DFT results

Formula & Space group & System & expt. & Theory & Remark & Result \\
\hline
Ga2TeSe2 & I41md & - & - & an optimally tuned hybrid with spin-orbit coupling & - & calculated energy gap 2.82 eV \\
Sb$_{3}$AsTe$_{6}$ & No. 11 & - & - & HSE06 with spin–orbit coupling & - & intrinsic thermopower at 300 K with a scattering rate proportional to the density of states -459 μV/K; intrinsic thermopower at 600 K with a scattering rate proportional to the density of states -245 μV/K; intrinsic thermopower at 900 K with a scattering rate proportional to the density of states -170 μV/K \\
B20 OsSi & - & - & volume = 13.22 Å³/atom (diffraction) & r2SCAN0 & - & volume 13.2 Å³ per atom \\
cubic LiF (100)/orthorhombic AgCuS (010) junction & - & - & - & r2SCAN+rVV10 & - & work of separation (WoS) 0.218 J m-2; minimum interfacial distance 2.58 angstrom; interfacial dipole 0.0220 eV \\
C$_{10}$H$_{12}$CdN$_{4}$O$_{4}$ & No. 2 & holes & - & r2SCAN with spin–orbit coupling & The holes are so heavy that they may hop rather than move in bands, which the calculation assumes & thermoelectric power (TEP) at 300 K with doping of 1e+18 per cubic centimetre 750 μV/K; thermoelectric power (TEP) at 300 K with doping of 1e+19 per cubic centimetre 552 μV/K; thermoelectric power (TEP) at 300 K with doping of 1e+20 per cubic centimetre 353 μV/K; thermoelectric power (TEP) at 300 K with doping of 1e+21 per cubic centimetre 149 μV/K \\
2H-MoS$_{2}$ & No. 194 & As-on-Mo substitution & - & HSE & - & zero-phonon line for electron capture in charge state 0 1.11 eV; E$_{rel}$ (e⁻ capture at q = 0) 0.03 eV; PL band maximum ħω_max for radiative capture of a CBM electron in charge state 0 1.08 eV; PL FWHM (300 K, electron capture, initial charge 0) 0.09 eV \\
SrZrN$_{2}$ & No. 129 & - & - & r²SCAN & - & bulk modulus 116 GPa \\
W (100) (Im$\bar{3}$m)/cubic HfC (100) junction, coincidence cell 2 & - & - & - & r2SCAN+rVV10 & - & work of separation (WoS) 6.15 J m-2; minimum interfacial distance 2.07 angstrom; contact potential difference (CPD) 0.0297 eV \\
Sc$_{2}$Te$_{3}$ & No. 167 & - & Sc2Te3 (phase not stated): density = 5.29 g/cm³, cohesive energy = 4.38 eV per atom (heats of formation) & r2SCAN+rVV10 & - & density 5.22 g/cm³; decomposition energy (negative if stable) 37 meV per atom; cohesive energy per atom 4.59 eV/atom \\
CsBaVS$_{4}$ & No. 11 & - & - & r2SCAN+rVV10 & - & 3p-projected electron count per S site in the occupied bands 4.8; band center ε_3p − E$_{VBM}$ of occupied S states -1.82 eV \\
InGaZnO4 & P2/m & Ga on Zn's site next to a vacancy of In, an ordered alloy & - & HSE & Ga_Zn–v_In can rearrange into a lower defect; shallow levels aren't counted & min. stable charge state -2 e \\
LiNb$_{3}$O$_{8}$ & No. 14 & holes & - & HSE06 with spin–orbit coupling & - & thermoelectric power (TEP) at 600 K with doping of 1e+18 per cubic centimetre 765 μV/K; thermoelectric power (TEP) at 600 K with doping of 1e+19 per cubic centimetre 566 μV/K; thermoelectric power (TEP) at 600 K with doping of 1e+20 per cubic centimetre 369 μV/K; thermoelectric power (TEP) at 600 K with doping of 1e+21 per cubic centimetre 177 μV/K \\
hafnon (HfSiO$_{4}$) & - & complex formed by a F-on-O substitution and an O vacancy defect & - & r²SCAN & - & transition level (3+/+) above E$_{v}$ 2.34 eV; transition level (+/-) above E$_{v}$ 4.76 eV; double acceptor level (-/2-) above E$_{v}$ 5.31 eV; triple acceptor level (2-/3-) above E$_{v}$ 5.84 eV \\
HgCd$_{2}$S$_{3}$ & No. 36 & - & - & r2SCAN+rVV10 & - & spontaneous polarization 52.9 μC cm⁻²; switching energy barrier ΔE (upper limit) 80.8 meV per atom; upper bound to the double-well depth of the polar distortion 80.8 meV per atom; upper limit on the intrinsic ferroelectric switching field E$_{sw}$ 19.4 MV/cm; energy difference ΔE (non-polar reference minus polar structure) 80.8 meV per atom \\
RbSn$_{2}$(AsO$_{4}$)$_{3}$ & No. 167 & - & - & r2SCAN with spin–orbit coupling & - & spin splitting of the valence band 0.00 meV; k-linear spin-splitting coefficient of the valence band 0.00 eV Å; spin splitting of the conduction band 0.00 meV; conduction band spin splitting parameter α$_{c}$ 0.00 eV Å \\
VMo$_{6}$ & No. 166 & - & - & HISS & - & calculated energy gap 0.00 eV \\
B-Nb$_{2}$O$_{5}$ & - & gap: own, wavelength: 589, thickness: 500 & - & r2SCAN with independent particles and r2SCANh's gap, where absorption reaches 1 per μm & by direct transitions alone, 0.23 eV above the indirect gap & absorption onset (α = 1 μm⁻¹) 4.15 eV \\
a-Ti–Si–O (30 at.% Ti, 3.3 at.% Si and 66.7 at.% O) & - & - & - & r2SCAN+rVV10 & a learned potential made the glass & electronic dielectric constant 5.18; static dielectric constant 26.3 \\
matlockite-type BaFI & P4/nmm & - & volume = 28.74 Å³/atom (diffraction) & WC & - & volume 27.3 Å³ per atom \\
Y$_{2}$IrPdAl$_{4}$ & No. 38 & - & - & r²SCAN & - & bulk resistivity times mean free path along the axis where the product is largest 22.7 ×10⁻¹⁶ Ω m² \\
Ba$_{24}$Sc$_{23}$SbO$_{60}$ & No. 6 & - & - & r²SCAN & - & density 5.31 g/cm³; decomposition energy (negative if stable) 28 meV per atom; cohesive energy per atom 6.28 eV/atom \\
Sr$_{2}$TaN$_{3}$ & No. 36 & H at an interstitial site, growth conditions giving the lowest defect formation energy & - & r2SCAN with HSE06 band edges & - & defect formation energy ΔH$_{D}$,q (q = +1, E$_{F}$ = E$_{V}$) -0.97 eV; defect formation energy ΔH$_{D}$,q (q = -1, E$_{F}$ = E$_{V}$) 3.52 eV \\
Ga$_{2}$TeS$_{2}$ & No. 9 & - & - & r2SCAN+rVV10 & - & phonon cutoff frequency 412 cm⁻¹; frequency of the highest longitudinal optical (LO) mode at the Γ point 412 cm⁻¹; average phonon frequency 190 cm⁻¹; Debye temperature from the mean lattice vibrational frequency 365 K; largest frequency gap in the phonon band structure 29 cm⁻¹; vibrational energy at 0 K 35.4 meV per atom \\
Hf4ZrCo5 & P4/mmm & - & - & r²SCAN & - & shear modulus 81.4 GPa; Young's modulus (Y) 206 GPa; Poisson ratio 0.27; density 11.4 g/cm³; bulk modulus B 148 GPa; A^U 0.01 \\
Fe5Co3 & Pmmm & - & - & r2SCAN with spin–orbit coupling & - & dimensionless magnetic hardness (κ) 0.11; μ₀M_spin 2.45 T \\
GaZn$_{2}$SbSO$_{5}$ & No. 1 & - & - & r²SCAN & doubtful & directional harmonic mean hole mass ⟨1/m$_{h}$*⟩⁻¹ 0.962 m0 \\
In$_{6}$PN$_{4}$Sb & No. 156 & - & - & r²SCAN & - & lowest Γ-point phonon frequency excluding acoustic modes (imaginary reported as negative) 17.89 cm⁻¹ \\
β1-potassium hexafluorouranate(IV) & - & at 300 K & - & r2SCAN+U & - & lattice thermal conductivity κ$_{L}$ of an individual 100 nm crystallite along the a axis 1.1 W/(m·K); κ$_{L}$ along b in a single 100 nm grain 1.1 W/(m·K); intragrain lattice thermal conductivity along c for a grain size of 100 nm 3.1 W/(m·K) \\
C6H10INO2 & P-1 & - & - & r2SCAN+rVV10 & - & energy above hull (E$_{hull}$) 184 meV per atom; cohesive energy per atom 4.40 eV/atom; density 2.16 g/cm³; E$_{form}$ (SOC) -0.317 eV/atom \\
C$_{12}$H$_{11}$CuIN$_{3}$O & No. 2 & - & - & r2SCAN+rVV10 & - & elastic tensor component C$_{45}$ 1.6 GPa; elastic tensor component C$_{46}$ 1.5 GPa; elastic tensor component C$_{56}$ 0.2 GPa \\
Sn$_{4}$BiSb$_{2}$ & No. 166 & - & - & r2SCAN+rVV10 & - & Fermi-level DOS projected onto Sn 5s orbitals (per eV per Sn atom) 0.086; Fermi-level DOS projected onto Sn 5p orbitals (per eV per Sn atom) 0.22; Fermi-level DOS projected onto Bi 6s orbitals (per eV per Bi atom) 0.016; Fermi-level DOS projected onto Bi 6p orbitals (per eV per Bi atom) 0.40; Fermi-level DOS projected onto Sb 5s orbitals (per eV per Sb atom) 0.030; Fermi-level DOS projected onto Sb 5p orbitals (per eV per Sb atom) 0.28 \\
YTeBr & No. 129 & - & - & GGA-PBEsol & doubtful & directional harmonic mean hole mass ⟨1/m$_{h}$*⟩⁻¹ 0.353 m0 \\